| Compound | Space group | System | measured | Functional | Remark | Result |
|---|---|---|---|---|---|---|
| tetragonal magnesium zinc telluride (MgZnTe₂) | P4̄m2 | - | - | BLYP | - | one-third of the trace of the high-frequency dielectric tensor 6.860; directionally averaged long-wavelength refractive index 2.619; double refraction (n_e − n_o) -0.064 |
| Ca4AsP11 | P1 | +2% biaxial strain in the (100) plane, other dimensions held | - | DFT (PBEsol) | doubtful | one-third of the trace of the high-frequency dielectric tensor 11.74; directionally averaged long-wavelength refractive index 3.427 |
| cubic lithium yttrium palladium germanide (LiYPdGe) | F4̄3m | - | - | DFT (PBEsol) | doubtful | one-third of the trace of the high-frequency dielectric tensor 21.39; directionally averaged long-wavelength refractive index 4.625 |
| zinc-blende ZnSe | F-43m | - | electronic permittivity 5.9, refractive index 2.41 (infrared) | LDA+U | - | one-third of the trace of the high-frequency dielectric tensor 6.967; directionally averaged long-wavelength refractive index 2.639; double refraction (n_e − n_o) 0.000 |